Computed values

Y₂Br₃Cl₃ (No. 146)
functional: HSE06
computed Eg (direct): 5.54 eV

CsWBr₆ (No. 148)
functional: HSE06
computed Eg (direct): 1.06 eV

Sr₄PCl₅ (No. 71)
functional: HSE06
computed Eg (direct): 2.72 eV

Rb₂AgCuF₆ (No. 225)
functional: HSE06
computed Eg (direct): 2.12 eV
ρ: 4.75 g/cm^3

HgPdCl₄ (No. 113)
functional: HSE06
computed Eg (direct): 2.39 eV

BiPO₄ (No. 121)
functional: HSE06
computed Eg (direct): 5.06 eV

NaCrSe (No. 129)
functional: HSE06
computed Eg (direct): 0.30 eV

(H₃O)CoBr₃ (No. 4)
functional: r2SCAN
computed Eg (direct): 1.99 eV

RbK₃Pd₂C₄ (No. 156)
functional: r2SCAN+rVV10
computed Eg (direct): 1.62 eV

NaPF₆ (No. 225)
functional: HSE06
computed Eg (direct): 9.80 eV

RbBe₂F₅ (No. 146)
functional: r2SCAN
computed Eg (direct): 7.61 eV

TeI (No. 166)
functional: optB86b-vdW
computed Eg (direct): 0.14 eV
observed: TeI (α, P-1): band gap = 1.32 eV (single crystal, 300 K, direct, optical absorption)

Tl₂HgO₂ (No. 164)
functional: HSE06
computed Eg (direct): 2.57 eV

Nd₂Ti₄O₁₁ (No. 15)
functional: HSE06
remark: 4f levels left out
computed Eg (direct): 4.92 eV

BaInGeH (No. 156)
functional: HSE06
computed Eg (direct): 0.83 eV
ρ: 5.67 g/cm^3
energy relative to competing phases: -32 meV atom⁻¹

CsAlPoTe (No. 69)
functional: HSEsol
computed Eg (direct): 2.70 eV
ρ: 5.55 g/cm^3

Cs₂TlAsTe (No. 12)
functional: HSE06
computed Eg (direct): 1.61 eV

KBPO4F (Cc)
functional: r2SCAN0
computed Eg (direct): 9.45 eV
ρ: 2.67 g/cm^3
energy relative to competing phases: -39 meV atom⁻¹

Li₂Fe₂NbO₆ (No. 1)
functional: r2SCAN+U
computed Eg (direct): 1.44 eV

KMg₄Sb₃ (No. 166)
functional: HSE06
computed Eg (direct): 1.36 eV

Li₂CuUO₄ (No. 119)
functional: r2SCAN+U
computed Eg (direct): 0.75 eV

CsFeS2 (Immm)
functional: r2SCAN
computed Eg (direct): 1.66 eV

K₅PdSbH₂ (No. 123)
functional: HSE06
computed Eg (direct): 0.78 eV

RbCuZrS₃ (No. 65)
functional: HSE06
computed Eg (direct): 1.35 eV
observed: RbCuZrS3 (Cmcm): band gap = 1.44 eV (diffuse reflectance)

Li₂BaZnAs₂ (No. 14)
functional: HSE06
computed Eg (direct): 1.32 eV

SrBi₂O₃(TeO₃) (No. 36)
functional: HSE06
computed Eg (direct): 3.90 eV

PbSnS₂ (No. 26)
functional: r2SCAN
computed Eg (direct): 1.50 eV

CdSiAs₂ (No. 115)
functional: HSE06
computed Eg (direct): 0.31 eV
observed: CdSiAs2 (I-42d): band gap = 1.6 eV

CsCuSe (Cmcm)
functional: HSE06+D3
computed Eg (direct): 3.00 eV
ρ: 4.77 g/cm^3
energy relative to competing phases: 51 meV atom⁻¹

CdI2-type FeI₂
functional: r2SCAN+rVV10
computed Eg (direct): 0.42 eV

BaAu2SiS4 (I222)
functional: HSE06
computed Eg (direct): 2.40 eV
ρ: 5.70 g/cm^3

AlAsO₄ (No. 152)
functional: HSE06
computed Eg (direct): 6.40 eV